DFT results

| Crystal | Symmetry | Case | Theory | Remark | Result | measured |
|---|---|---|---|---|---|---|
| HgAlS2 | Amm2 | - | r2SCAN+rVV10 | - | density 5.08 g/cm³; formation energy with respect to competing phases 41 meV per atom; cohesive energy per atom 3.48 eV per atom | - |
| Cs4HgTe2 | P3m1 | - | hybrid DFT (HSE06) | - | calculated band gap 2.47 eV | - |
| tetragonal Ba$_2$ZrSnO$_6$ | P4/mmm, tetragonal | - | hybrid DFT (HSE06) | - | calculated band gap 3.59 eV | BaZr0.5Sn0.5O3 (alloy, Pm-3m): band gap = 4.2 eV (UV-vis diffuse reflectance at room temperature) |
| half-Heusler ScNiSb | - | - | DFT (LDA) | doubtful: the gap is so narrow that the bands may be inverted | m$_h$* (harmonic average over directions) 0.363 m₀ | - |
| tetragonal GaAl$_2$N$_3$ | I4/mmm, tetragonal | -1.5% biaxial strain in the (100) plane | CHGNet 0.3.0 (machine-learned potential) | - | mean atomic volume 8.8 Å^3/atom | - |
| F3SiNHCH3 (T = 230 °C) | - | - | Our DFT code (PBE-D3) | - | energy at the saddle point on the oxide surface 0.34 eV; ΔE of reaction on oxide -0.50 eV; log10 of the selectivity ratio in favor of oxide 1.50; log₁₀ of the exposure needed for conformal coating of the hole (Pa·s) 5.88 | - |
| tetragonal Na$_3$Ba$_5$Ir | I4mm, tetragonal | - | DFT (PBEsol) | - | density 3.78 g/cm³; total DOS at the Fermi energy 0.80 per eV per atom | - |
| monoclinic ordered BiSbS$_{1.5}$Te$_{1.5}$ | Cm, monoclinic | +1.5% uniaxial strain along [010], other dimensions held | PET-MAD-S 1.6+D3(BJ) (machine-learned potential) | - | strain energy per atom 1.464 meV per atom; uniaxial stress (+ tensile, − compressive) 1.039 GPa | - |
| tetragonal TaMoO$_4$ | I4$_1$md, tetragonal | - | r2SCAN+U | - | calculated band gap 2.05 eV | - |
| zinc blende gallium arsenide | - | +1.5% biaxial strain in the (001) plane | DFT (PBEsol) | - | density 5.206 g/cm³; avg. NN distance r$_{NN}$ 2.466 angstrom; minimum first-shell coordination distance d$_{min}$ of As 2.466 angstrom; maximum first-shell As–neighbour separation r$_{max}$ 2.466 angstrom; out-of-plane strain normal to (001) -1.420 % | unstrained GaAs (cubic, F-43m): density = 5.32 g/cm³ (298 K) |
| FeOF | Cm | transition: Curie | r2SCAN linear response | - | θ$_{CW}$ (linear response) -1404 K; energy width of the spin-wave dispersion from a linear-response (LR) calculation 131 meV | - |
| tetragonal Cs$_2$SnBr$_5$Cl | I4mm, tetragonal | - | HSEsol | - | calculated band gap 2.53 eV | - |
| monoclinic MnBO$_3$ | C2/c, monoclinic | - | r2SCAN+U | - | density 4.13 g/cm³; formation energy with respect to competing phases -2 meV per atom | - |
| orthorhombic BaZn$_2$Ge$_2$O$_7$ | Cmcm, orthorhombic | - | DFT (r2SCAN) | - | formation energy per atom -2.06 eV per atom | - |
| HfN on 2.4 nm HfO2 and 0.5 nm SiO2, cap plane with 1 Al, oxygen plane with 2 C and 1 N | - | - | VASP (PBE) | - | threshold voltage V$_{th}$ 0.328 V; decimal logarithm of the gate-oxide leakage current density -5.60 A/cm²; channel sheet carrier density 5.96 10¹²/cm²; metal gate EWF 4.53 eV | - |
| tetragonal Pd$_5$GaAs | P4/mmm, tetragonal | - | r2SCAN, from the optical spectrum | - | Drude plasma frequency 3.09 eV | - |